According to r2SCAN, orthorhombic KEr₂CuS₄ (space group No. 63) has a mean electron mass of 0.64 electron masses.
According to PBEsol, a substitutional zinc impurity at the silicon site (4-fold site) in orthorhombic La₂TiRh₄Si₃ (space group No. 21) (site fraction 1/9) has a substitution energy of 1.42 eV.
At the r2SCAN level, tetragonal Ti₂NbAu (space group No. 123) shows a field gradient Vzz (Ti) of 1.86 ×10²¹ V/m², a field gradient's asymmetry (Ti) of 0.00, a quadrupole coupling size (Ti) of 11.1 MHz, a highest NQR line (Ti) of 2.39 MHz, a field gradient Vzz (Nb) of 8.89 ×10²¹ V/m² and a field gradient's asymmetry (Nb) of 0.00.
According to PBEsol, tetragonal La₂O₂Te (space group No. 139) (under uniaxial strain of +0.75% in the [110] direction) has a lowest optical phonon at the zone centre (negative if imaginary) of 73.07 cm⁻¹, a mean lattice thermal conductivity at 300 K of 7.985 W/(m K), a lattice thermal conductivity across the c axis at 300 K of 9.922 W/(m K), a lattice thermal conductivity along the c axis at 300 K of 4.111 W/(m K) and a mean lattice thermal conductivity at 300 K with a single isotope of each element of 8.204 W/(m K).
At the r2SCAN+rVV10 level, TbSeBr (space group Pmmn) shows an electron mass within layers of 0.78 m_e, an electron density of states mass of 1.2 m_e, an effective density of conduction states at 300 K of 3.2e+19 per cm³, a distance to the next conduction band of 0.00 eV, a hole mass of 0.72 m_e and a hole mass within layers of 0.48 m_e.
According to r2SCAN, Ni3PdPt12 (space group P4/mmm) has a field gradient Vzz (Pd) of -2.71 ×10²¹ V/m², a field gradient's asymmetry (Pd) of 0.00, a quadrupole coupling size (Pd) of 43.2 MHz and a highest NQR line (Pd) of 13.0 MHz.
According to LDA, orthorhombic NbRuIrCo (space group No. 47) has a density of states within about 0.2 eV of the Fermi level of 0.888 states/eV per atom and a mean Fermi velocity of 3.986 10⁵ m/s.
At the r2SCAN+rVV10 level, tetragonal Rb₂ZnSnSe₄ (space group No. 121) shows an electron mass (in the ab plane) of 0.86 m_e and an electron mass (along c) of 0.40 m_e.
At the r2SCAN+rVV10 level, tetragonal Cu₂HgSnS₄ (space group No. 121) shows a calculated band gap of 0.00 eV. In the lab, it shows a band gap of 0.9 eV (powder, diffuse reflectance).
According to r2SCAN, the rhombohedral NdAu₃Al₇(101̄1) surface (space group No. 167) (terminated by half a layer of AuAl, with Al, Al, AuAl and Nd beneath) has an outer atoms move out from slab middle (Al) of -0.26 Å and an outer atoms move out from slab middle (Au) of -0.21 Å.
At the r2SCAN level, tetragonal La₂Pd₄Pt₂P (space group No. 139) shows a mean Bader charge (La) of 1.64 e, a mean Bader charge (Pd) of -0.39 e, a mean Bader charge (Pt) of -0.84 e and a mean Bader charge (P) of -0.05 e.
At the r2SCAN+rVV10 level, cubic Sc₂PtSn (space group No. 225) shows a bulk modulus of 110 GPa.